crystal & space group & system & experiment & theory & remark & result \\
\hline
Li₂CAs₂ & I4/mmm, tetragonal & - & - & WC & doubtful & electron band mass 0.23 m_0 \\
RbKMnCl₅ & P4/nmm, tetragonal & - & - & r2SCAN+U & - & computed lowest direct bandgap 1.26 eV \\
rutile chromium dioxide & P4₂/mnm, tetragonal & - & formation enthalpy = -599 kJ/mol (298 K, thermochemical tables) & r2SCAN+rVV10 & - & formation enthalpy -2.25 eV per atom \\
Mg₂VReO₆ & R3, rhombohedral & - & - & DFT-r2SCAN & - & computed lowest direct bandgap 0.24 eV \\
K₄MgAs₂ & R3̄m, rhombohedral & - & - & r2SCAN+rVV10 & - & magnetic moment 0.00 μB/atom \\
UO₂I₂ & Cmmm, orthorhombic & - & - & HSE06+D3 & - & volume 29.6 Å^3/atom \\
KBr₂Cl & P2₁/m, monoclinic & - & - & r2SCAN+rVV10 & - & highest Γ-point phonon frequency without LO–TO splitting 249 cm-1; frequency of the most intense Raman mode in the 150–450 cm⁻¹ range 249 cm-1; scattering efficiency S of the strongest band at Raman shifts from 150 to 450 cm⁻¹ 67868.1 10⁻⁹ per cm and steradian; total Raman efficiency S_tot in the 150–450 cm⁻¹ window without LO lines 68151.6 10⁻⁹ per cm and steradian; integrated intensity of the strongest Raman peak between 150 and 450 cm⁻¹ relative to the whole spectrum 71 % \\
antimony telluride & Pnma, orthorhombic & 2D slab, 2 monolayers & - & PET-OMAD-S+D3(BJ) (machine-learned potential) & - & cleaving energy 0.84 J/m^2 \\
α-cobalt & P6₃/mmc, hexagonal & - & - & DFT-r2SCAN & doubtful & mean Fermi velocity ⟨v_F⟩ 3.734 10⁵ m/s \\
GaAlP₂ & P4̄m2, tetragonal & (110) in-plane biaxial strain of +3.6% & - & DFT-PBE & - & reciprocal of the direction-averaged inverse hole effective mass 0.257 m_0 \\
WC-type niobium nitride & - & -2% axial strain in the [112̄0] direction & unstrained NbN (P-6m2): volume = 10.44 Å³/atom (diffraction) & DFT-PBE & - & volume 10.8 Å^3/atom \\
BaTaO₃F & Cmc2₁, orthorhombic & - & - & DFT-r2SCAN & - & volume 15.1 Å^3/atom \\
Ba₂PdP₃ & P2₁/c, monoclinic & - & - & r2SCAN+rVV10 & - & formation enthalpy -1.09 eV per atom \\
marcasite-type FeSe2 & Pnnm & - & formation enthalpy = -108.7 kJ/mol (298 K) & rSCAN & doubtful: it includes the strain energy of another functional's geometry & formation enthalpy -0.29 eV per atom \\
Sm2SeF4 & R-3m & - & - & r2SCAN, with faces that a learned potential relaxed and DFT didn't & - & 5 nm particle formation energy from slabs optimized with a machine learning potential rather than DFT -3.859 eV per atom \\
cadmium telluride & P6₄22, hexagonal & - & CdTe (zinc blende, F-43m): band gap = 1.5 eV & DFT-HSE06 & - & computed lowest direct bandgap 1.08 eV \\
ZrSiC2 & P63mc & (11-20) surface, 5.0 Å film & - & PET-OMAD-S (machine-learned potential) & - & surface energy γ 1.59 J/m^2 \\
TiSSe & P3m1, trigonal & 2D slab, 2 monolayers & - & DFT (LDA) & - & cleaving energy 0.31 J/m^2 \\
MnCuZn & I4mm, tetragonal & - & - & DFT-r2SCAN & - & ρ_calc 7.64 g/cc; cohesive energy E_c 2.94 eV per atom; Fermi-level density of states 0.39 per eV per atom \\
SrMgGe & P6̄m2, hexagonal & - & - & DFT-PBE & - & mean density of states in a window of roughly ±0.2 eV centred on E_F 0.486 states/eV per atom; mean Fermi velocity ⟨v_F⟩ 2.852 10⁵ m/s \\
Li3Ga2 & R-3m & - & - & DFT-r2SCAN & - & basal-plane ρ_e-ph at 300 K 11.18 micro-ohm cm; 300 K lattice-scattering resistivity along c 15.23 micro-ohm cm; λ_ep 0.367; 300 K electron mean free path 12.93 nm \\
Sc2Al & P63/mmc & - & - & DFT-PBEsol & - & ρ_0 × λ (∥ c) 8.091 10⁻¹⁶ Ω m² \\
SnPbGe₂P₂As₂ & Cm, monoclinic & periodic 2/2 multilayer & - & r2SCAN+SOC & doubtful: it includes the strain energy of another functional's geometry & formation enthalpy 0.10 eV per atom \\
NaMgSb & P4/nmm, tetragonal & (001) in-plane biaxial strain of -3.6% & - & GW (G0W0 from LDA) & - & computed smallest valence-to-conduction band gap at the same k-point 1.786 eV \\
Al₃BP₄ & P4̄3m, cubic & - & - & DFT-HSE06 & - & computed energy band gap 1.86 eV \\
AgCu₃Ga₆O₉ & P2₁/m, monoclinic & wavelength: 633, thickness: 10 & - & r2SCAN, for the best-conducting or the mean polarisation & - & first plasmon energy E_p (best-conducting or mean polarisation) 2.10 eV \\
NaAuTe₂ & C2/m, monoclinic & - & - & r2SCAN+rVV10 & - & ρ_calc 6.51 g/cc; energy above the convex hull of competing phases 21 meV per atom; cohesive energy E_c 2.94 eV per atom; Fermi-level density of states 0.15 per eV per atom \\
CaBi & P6₃/mmc, hexagonal & - & - & DFT-PBEsol & - & electrical resistivity at 300 K 21.1 micro-ohm cm \\
WSiSb & C2/m, monoclinic & - & - & PET-OMAD & - & (∂P/∂T)_V at 300 K (MLIP) 3.18 MPa/K \\
CsCl-type TiRe & - & - & - & DFT (LDA) & - & mean density of states in a window of roughly ±0.4 eV centred on E_F 0.825 states/eV per atom \\
PbFCl-type SrFBr & - & -2% axial strain in the [110] direction & - & DFT-PBEsol & doubtful & reciprocal of the direction-averaged inverse hole effective mass 1.157 m_0 \\
tin tungstate & I4₁md, tetragonal & - & - & LAK & - & mean density of states in a window of roughly ±0.4 eV centred on E_F 0.442 states/eV per atom \\